First-principles data

ordered CdSe0.2Te0.8 (R3m, #160); r2SCAN+D3(BJ)-ATM; calculated smallest direct gap 0.860 eV [experiment: CdSe0.2Te0.8 (alloy, F-43m): band gap 1.43 eV (photoluminescence)]
Sc6RhBi2 (P-62m, #189); r²SCAN; sizes of spin moments (with spin-orbit coupling, Rh) 0.16 μB; net spin moment (with spin-orbit coupling) 3.28 μB per formula unit
PbTe2O7 (P212121); r2SCAN+U; density 6.28 g/cm³; energy above competing phases 51 meV/atom
ScPd5Pt6 (Immm, #71); r²SCAN; unscreened plasma energy of free electrons 4.24 eV; least unscreened plasma energy over polarisations 3.93 eV; plasmonic quality −ε1/ε2 at 633 nm 0.81; sunlight absorbed by an opaque piece 27 %; daylight through a 10 nm film 21 %; width of hyperbolic range 0.00 eV
La4ZnGeO (Cmcm); r²SCAN; formation energy -1.22 eV/atom
TiTa5C3 (C2/m); r2SCAN, from the Fermi surface; mean plasma frequency 4.12 eV
LiRhTeO6 (P-31c, #163); r²SCAN; formation energy -1.08 eV/atom
ZnWN2 (R3m, #160), (0001) face; r²SCAN (remark: may be polar); surface energy 1.55 J/m2
In4AlP4Sb (Imm2, #44); r2SCAN+rVV10; formation energy -0.35 eV/atom
VCoNiSi3 (R3m, #160), ε_[1-100] = +0.75%, uniaxial; WC (remark: doubtful: the gap is so narrow that the bands may be crossed or inverted); calculated smallest direct gap 0.890 eV
α-Al2O3 (R-3c, #167), substitutional Mg impurity at the Al site paired with a substitutional Mg impurity at the Al site (Mg_Al–Mg_Al); r²SCAN; transition level above valence band (0/-1) 0.29 eV; transition level above valence band (-1/-2) 0.76 eV
BaCoPuO5 (C2/c, #15); r2SCAN+U; sizes of spin moments (with spin-orbit coupling, Co) 2.44 μB; sizes of spin moments (with spin-orbit coupling, Pu) 1.97 μB; net spin moment (with spin-orbit coupling) 4.87 μB per formula unit
WB6O12 (R-3, #148); r²SCAN; density 2.74 g/cm³; cohesive energy 6.59 eV/atom
GdCu8Mg3SbSi4Te3Se12 (Pm, #6); r²SCAN (remark: the magnetic order is undecided); magnetic moment 0.22 μB/atom
Pd2Bi3 (R-3c); r2SCAN+rVV10; reflectance (450 nm) 63 %; reflectance (550 nm) 69 %; reflectance (633 nm) 74 %; reflectance (650 nm) 75 %
CaZnTeO5 (C2/c); r²SCAN; mean Bader basin volume (Ca) 12.7 Å³; mean Bader basin volume (Zn) 10.7 Å³; mean Bader basin volume (Te) 8.5 Å³; mean Bader basin volume (O) 14.3 Å³